Simulation summary

crystal & symmetry & system & experimental value & theory & result \\
\hline
GaRhTiMg & F4̄3m, no. 216 & - & - & r²SCAN & dimensionless Fröhlich coupling strength for electrons 0.563; electron polaron stabilization energy 17 meV; e⁻ polaron eff. mass 1.8 m₀; αh 0.459; polaron binding energy Ep (holes) 13 meV; hole polaron effective mass 1.2 m₀ \\
Mg₃CaSr₃ & Cmmm, no. 65 & - & - & r²SCAN & unscreened intraband plasma energy 3.48 eV; lowest plasmon energy ħω_pl 8.76 eV; localized surface plasmon resonance quality factor −ε1/ε2 at 633 nm 1.1; solar absorptance of an opaque sample 32 %; fraction of daylight transmitted by a 10-nm-thick film 53 %; hyperbolic spectral bandwidth Δ(ħω) 0.00 eV \\
LuLi₃Br₆ & C2, no. 5 & - & - & r2SCAN+rVV10 & electron effective mass for density of states calculations 2.8 m₀; NC (300 K) 1.2e+20 cm^-3; energy offset of the second conduction band from the first 0.09 eV; hole mass 1.9 m₀; density of states effective mass of holes 3.2 m₀; effective density of states at the valence band edge at 300 K 1.4e+20 cm^-3 \\
CdCa₂IBr₅ & Cm, no. 8 & - & - & HSE06+D3(BJ) & effective mass of electrons 0.35 m₀ \\
Cu₂PdHf & Pmmn, no. 59 & - & - & r²SCAN & smallest copper–copper separation d_min 2.63 angstrom; NN Pd–Cu separation 2.64 angstrom; NN Hf–Pd separation 2.70 angstrom \\
TiCo₂Ge & Fm3̄m, no. 225 & - & - & r²SCAN & root-mean-square displacement of Co along one axis at 298 K 0.066 angstrom; root-mean-square displacement of Ti along one axis at 298 K 0.059 angstrom; root-mean-square displacement of Ge along one axis at 298 K 0.062 angstrom \\
WMo2O6 & P42/mnm & at 600 K & - & r2SCAN+U & phononic part of the thermal conductivity 12 W/mK; isotope-pure lattice thermal conductivity (LTC) 12 W/mK; lattice thermal conductivity κL for 100 nm grains 7.5 W/mK; thermal diffusivity due to phonons 3.6 mm²/s; isochoric heat capacity per unit volume 3.21 MJ/(m³ K); anharmonic phonon line width in % of frequency (heat-capacity-weighted average) 2.1 \\
Sb₂Se₂Te & R3̄m, no. 166 & [112̄0], [0001] shear strain component = +3% & - & HSE06+D3 & mean nearest-neighbour (NN) spacing 2.847 angstrom; min. Se–1NN distance 2.780 angstrom; longest Se bond length in the first coordination shell 2.791 angstrom \\
Zn₈Pt₂Pd & Immm, no. 71 & - & - & r²SCAN & ⟨V_Bader⟩(Pd) 17.8 Å3; ⟨V_Bader⟩(Pt) 20.8 Å3; ⟨V_Bader⟩(Zn) 12.6 Å3 \\
RuBaN₃ & Cmcm, no. 63 & - & - & HSE & computed bandgap 0.0 eV \\
FrGaH3 & C2/m & - & - & r²SCAN & me* at 3° from a 0.35 m₀; conduction-band effective mass along b 0.40 m₀; electron effective mass me* at 3° from the (001) normal 0.49 m₀ \\
As₄Al₂NSb₅ & Pm, no. 6 & - & - & GGA-PBEsol & E_f 0.2 eV/atom \\
Ru₂Sc₃Al & P4/mmm, no. 123 & lattice fixed to that of MgSc₃Ru₂ & - & GGA-PBEsol & phonon-limited in-plane resistivity ρab at 300 K 10.45 μΩ-cm; c-axis electron-phonon resistivity at 300 K 13.77 μΩ-cm; e-ph coupling constant 0.279; electron mean free path λ (300 K) 11.37 nm \\
orthorhombic lithium tetrahydridoborate & - & holes & - & HSE06+SOC & Seebeck coefficient at 300 K and a carrier concentration of 1e+18 cm⁻³ 659 μV K⁻¹; Seebeck coefficient at 300 K and a carrier concentration of 1e+19 cm⁻³ 462 μV K⁻¹; Seebeck coefficient at 300 K and a carrier concentration of 1e+20 cm⁻³ 278 μV K⁻¹; Seebeck coefficient at 300 K and a carrier concentration of 1e+21 cm⁻³ 156 μV K⁻¹ \\
calcium monoaluminate (CaAl₂O₄) & P2₁, no. 4 & - & CaAl2O4 (P21/c): volume 12.73 Å³/atom (diffraction) & r²SCAN & volume per atom 13 Å^3/atom \\
Ir₃RuCa₂Si₄ & P4̄m2, no. 115 & - & - & r²SCAN & mean atoms-in-molecules (AIM) charge on Ca 1.43 e; mean atoms-in-molecules (AIM) charge on Ru -0.91 e; mean atoms-in-molecules (AIM) charge on Ir -2.07 e; mean atoms-in-molecules (AIM) charge on Si 1.06 e \\